Computed values

* elemental silver, at p = 6 GPa: PET-OMAD-S (machine-learned potential) shear modulus (Hill average) 48.14 GPa, Young's modulus (Hill average) 129.3 GPa, elastic constant C11 177.5 GPa, elastic constant C12 117.7 GPa, elastic constant C44 66.26 GPa, Poisson's ratio (Hill average) 0.343 [experimental value: Ag (Fm-3m): shear modulus = 30.3 GPa (293 K, isotropic aggregate); Ag (Fm-3m) at ambient pressure: C11 = 124 GPa (single crystal, 300 K), C12 = 93.4 GPa (single crystal, 293 K), C44 = 46.4 GPa (single crystal, 300 K, ultrasonic pulse-echo); Ag (fcc, Fm-3m) at ambient pressure: Young's modulus = 75.8 GPa (average), Poisson's ratio = 0.37]
* Na3As in P63/mmc: PBEsol shear modulus (Hill average) 14.02 GPa, Young's modulus (Hill average) 35.06 GPa, elastic constant C11 46.90 GPa, elastic constant C12 19.38 GPa, elastic constant C13 5.60 GPa, elastic constant C33 56.04 GPa
* Al5GaSb2As4 in P3m1: PET-OMAD-S (machine-learned potential) shear modulus (Hill average) 32.67 GPa, Young's modulus (Hill average) 82.92 GPa, elastic constant C11 106.8 GPa, elastic constant C12 37.34 GPa, elastic constant C13 32.22 GPa, elastic constant C33 121.6 GPa
* rutile germanium oxide in P4_2/mnm, -0.5% isotropic strain within the (001) plane: PBEsol shear modulus (Hill average) 134.3 GPa, Young's modulus (Hill average) 339.4 GPa, elastic constant C11 303.9 GPa, elastic constant C12 186.6 GPa, elastic constant C13 172.6 GPa [experimental value: unstrained GeO2 (rutile structure, P42/mnm): C11 = 337.2 GPa (298 K), C12 = 188.2 GPa (298 K), C13 = 187.4 GPa (298 K); unstrained GeO2 (tetragonal, P42/mnm): shear modulus = 150 GPa, Young's modulus = 378 GPa (isotropic average)]
* ScYN2 in P4/nmm: PBEsol shear modulus (Hill average) 139.0 GPa, Young's modulus (Hill average) 332.8 GPa, elastic constant C11 368.3 GPa, elastic constant C12 91.52 GPa, elastic constant C13 89.02 GPa, elastic constant C33 372.6 GPa
* cadmium(II) selenide in P6_3/mmc: PBEsol shear modulus (Hill average) 13.26 GPa, Young's modulus (Hill average) 37.44 GPa, energy relative to the wurtzite structure 121.3 meV/atom, Poisson's ratio (Hill average) 0.412, longitudinal speed of sound in a polycrystal 3.558 km/s, transverse speed of sound in a polycrystal 1.377 km/s [experimental value: CdSe (P63mc): shear modulus = 15.3 GPa, Young's modulus = 42 GPa, Poisson's ratio = 0.37, longitudinal speed of sound = 3.63 km/s, transverse speed of sound = 1.54 km/s (single crystal, 300 K, piezoelectrically active shear mode)]
* cubic barium difluoride in Fm-3m, at p = 12 GPa: PBEsol shear modulus (Hill average) 24.43 GPa, Young's modulus (Hill average) 68.47 GPa, elastic constant C11 144.4 GPa, elastic constant C12 101.4 GPa, elastic constant C44 26.59 GPa [experimental value: BaF2 (Fm-3m) at ambient pressure: shear modulus = 25 GPa, Young's modulus = 65.4 GPa (298 K, Hill average of single-crystal elastic constants), C12 = 42 GPa (300 K); BaF2 (cubic, Fm-3m) at ambient pressure: C11 = 93.96 GPa (single crystal, 195 K); BaF2 (frankdicksonite, Fm-3m) at ambient pressure: C44 = 25.3 GPa (single crystal, 298 K)]
* zinc-blende cadmium(II) sulfide in F-43m, -1% isotropic strain within the (111) plane: PBEsol shear modulus (Hill average) 17.04 GPa, Young's modulus (Hill average) 46.96 GPa, energy relative to the unstrained cell 1.567 meV/atom, mean in-plane stress, positive in tension -0.970 GPa, Poisson's ratio (Hill average) 0.378 [experimental value: unstrained CdS (P63mc): Young's modulus = 41 GPa (polycrystal, 298 K), Poisson's ratio = 0.38; unstrained CdS (hexagonal, P63mc): shear modulus = 15 GPa (293 K, polycrystal average from single-crystal data)]
* α-LiMgP: PET-OMAD-S (machine-learned potential) shear modulus (Hill average) 40.96 GPa, Young's modulus (Hill average) 97.44 GPa, elastic constant C11 107.2 GPa, elastic constant C12 24.81 GPa, elastic constant C44 40.79 GPa, Poisson's ratio (Hill average) 0.189
* MgZn2S2Se in I-4m2: PET-OMat-S (machine-learned potential) shear modulus (Hill average) 26.03 GPa, Young's modulus (Hill average) 68.16 GPa, elastic constant C11 103.3 GPa, elastic constant C12 27.24 GPa, elastic constant C13 48.31 GPa, elastic constant C33 80.87 GPa